Computed values

monoclinic BaNiO6Pu (space group #14)
functional: r2SCAN+U
mean atomic volume: 15 Å^3/atom

tetragonal sodium thioantimonate
functional: r2SCAN-L
mean atomic volume: 23 Å^3/atom
lab value: volume = 23.39 Å³/atom (diffraction)

triclinic AuI7Sn2 (space group #2)
functional: DFT (r2SCAN)
mean atomic volume: 40 Å^3/atom

tetragonal IrTaTi2 (space group #131)
functional: DFT (r2SCAN)
mean atomic volume: 16 Å^3/atom